Computed values

Y3Ir2Ga7 in Cmmm by r2SCAN meta-GGA -> V/N 19.3 A^3/atom
B19′ ZrCu martensite by r2SCAN meta-GGA -> V/N 17.4 A^3/atom
SrAgIn₂Sn in I4mm, no. 107 by r2SCAN meta-GGA -> V/N 27.0 A^3/atom
Sb2Se2Te in R3m, -2.4% uniaxial strain along [1-100] by r²SCAN+D3(BJ) -> V/N 28.6 A^3/atom [experiment: unstrained Sb2Se2Te (R3m): volume 28.79 Å³/atom (diffraction)]
NaCu₂F₆ in C2/m, no. 12 by r2SCAN meta-GGA -> V/N 12.3 A^3/atom
TiNb₂NiSi₄ in Pm, no. 6 by r2SCAN meta-GGA -> V/N 14.6 A^3/atom
La₂Co₄SiGeN₂ in Amm2, no. 38, ISPIN = 1 by DFT (PBEsol) -> V/N 13.8 A^3/atom
Y₄GeSe₃ in I4/mmm, no. 139 by r2SCAN meta-GGA -> V/N 24.4 A^3/atom